First-principles data

When tetragonal Hf2Y2O5Se2 in #139 is calculated with DFT-HSE06, the calculated least direct gap is 3.04 eV and the calculated band gap with spin-orbit coupling is 2.88 eV.
When α-SnO in P4/nmm is calculated with MS2, the volume is 18 Å³/atom. Measurements on it find a volume of 18.13 Å³/atom (296 K, diffraction).
We ran DFT-r2SCAN on tetragonal ZnMgCa4 in #123 and found that its states at the Fermi level per eV per atom of its element (Ca 3d) is 0.76 and its states at the Fermi level per eV per atom of its element (Zn 3d) is 0.006.
We ran DFT-PBEsol on a (11-20) film of Zr2InN (about 10 Å thick (on the ordered crystal's own axes), with Bi for the outermost In) and found that its work function is 3.4 eV.
When the (011) surface of orthorhombic Y2W3O12 in Pbcn (ending in 2 O (out of 3 O) over W (out of WO), O (out of WO), O, O, O, O, O (out of 3 O), O, Y2W2, 6 O, Y2W2, O, 3 O, O, O, O, O, WO, WO, O, O, O, O, 3 O and O) is calculated with DFT-r2SCAN, the filled surface states above valence top is 0.51 eV and the tensile surface stress averaged over directions is 0.5 N/m.
We ran DFT-r2SCAN on a tetragonal Cu4Zr3Sc(110) slab in #123 (6.8 Å film) and found that its mean distance to the nearest neighbour is 2.699 Å, its distance between the film's outermost nuclei is 4.951 Å and its shortest distance between two atoms is 2.645 Å.
We ran r²SCAN+rVV10 on NaSnSbBr6 in P42nm and found that its energy above hull is 48 meV/atom, its cohesive energy is 2.73 eV/atom, its density is 4.09 g/cm³ and its formation energy with spin-orbit coupling is -0.915 eV/atom.
When hexagonal Mn2AsTe in #187 is calculated with DFT-r2SCAN, the energy of formation is -0.4 eV/atom.
We ran r²SCAN+rVV10 on NaTe6 in C2/c and found that its nearest neighbours (Te–Te) is 2.83 Å and its nearest neighbours (Na–Te) is 3.39 Å.
When trigonal OsNiAcO6 in #149 is calculated with r²SCAN+U, the net moment is 0.0 μB/atom.
When hexagonal Pb3RaO4 in #190 is calculated with DFT-r2SCAN, the mean electron mass is 0.38 m_e.
We ran r²SCAN+rVV10+SOC on a tetragonal Al4GaIr(010) slab in #141 (4.2 Å film) (remark: doubtful: it includes the strain energy of another functional's geometry) and found that its surface energy is 1.5 J/m2.
We ran r²SCAN+U and HSE06 on HfV3O9 in Cc and found that its strongest infrared line is 725 cm-1, its strongest infrared line's intensity is 2539 km/mol, its total infrared intensity is 22374 km/mol and its highest polar longitudinal frequency is 1026 cm-1.
When cubic ScNaRb2I6 in #225 is calculated with r²SCAN+rVV10, the energy above hull is 37 meV/atom, the cohesive energy is 3.10 eV/atom, the density is 4.03 g/cm³ and the formation energy with spin-orbit coupling is -1.515 eV/atom.
When orthorhombic AuKH2 in #62 is calculated with r²SCAN shifted to the HSE06 gap, the refractive index at long wavelengths is 1.97, the electronic permittivity is 3.89, the refractive index at 589 nm is 2.08, the birefringence at long wavelengths is 0.136, the birefringence at 589 nm is 0.231 and the Abbe number is 11.
We ran DFT-r2SCAN on kyanite (Al2SiO5) (-2.4% uniaxial strain along [100], other dimensions held) and found that its hole mass (harmonic mean over directions) is 2.547 m_e, its energy relative to the unstrained cell is 7.174 meV/atom and its uniaxial stress, positive in tension is -10.22 GPa.